[mBJ] In₂TeSe [Fmmm]: electron effective mass m* = 0.67 m_0
[rev-vdW-DF2] S [Cmme] (remark: without LO-TO splitting): highest-frequency Γ mode without LO–TO splitting = 710 1/cm; vs measured: S (Fddd): highest zone-centre phonon = 476.8 cm⁻¹ (vibrational spectroscopy below 20 K)
[r2SCAN+rVV10] Mg₄HgI₈ [C2/m]: avg. Bader charge (Mg) = 1.68 e, avg. Bader charge (Hg) = -0.01 e, avg. Bader charge (I) = -0.84 e
[HSE06 hybrid DFT] Al₂Si₂O₇ [C2/c]: high-frequency dielectric constant ε∞ = 2.66, refractive index n = 1.63, optical birefringence = 0.015, normal-incidence reflectivity from ε∞ = 0.058, electronic dipole polarizability = 9.84 Å³ per formula unit; vs measured: Al2Si2O7 (high-pressure phase): refractive index = 1.757 (at 589 nm, mean index, synthesised above about 100 kbar, possible OH content)